Calculated properties

According to DFT-r2SCAN, PON in P3_2 has a formation energy of -1.26 eV/atom. In the lab, PON (alloy, I-42d) shows a formation enthalpy of -371.7 kJ/mol (298 K, high-temperature solution calorimetry in sodium molybdate melt). According to r²SCAN+rVV10 with HSE06 band edges, orthorhombic HfSi2(001)/cubic ScPdSb(110) (remark: this method failed a lab check: a barrier's change between two metals on one substrate) has an electron barrier of 0.43 eV and a hole barrier of -0.03 eV. At the DFT-r2SCAN level, Ag2Au in Immm shows an elastic constant (C44) of 42.7 GPa, an elastic constant (C55) of 15.3 GPa and an elastic constant (C66) of 41.4 GPa. According to DFT-HSE06, Cs4(SH)2Se in I4/mmm has a theoretical band gap of 2.89 eV. At the DFT-r2SCAN level, TiCoAl2 in P4/mmm shows a colour CIELAB (L*) of 74, a colour CIELAB (a*) of 1, a colour CIELAB (b*) of 3 and a colour CIELAB (C*) of 3. According to DFT-PBEsol, V3C2N in Immm has a lowest optical phonon at the zone centre (negative if imaginary) of 108.1 cm⁻¹. According to DFT-PBEsol, MgLa2Pt3Sn4 in P-4m2 has a density of states within about 0.4 eV of the Fermi level of 0.408 states/eV per atom. According to DFT-r2SCAN, a configurationally random alloy of ScxY1−xAl3 (x = 0.25) in Pm-3m has a volume of 18.6 Å³/atom.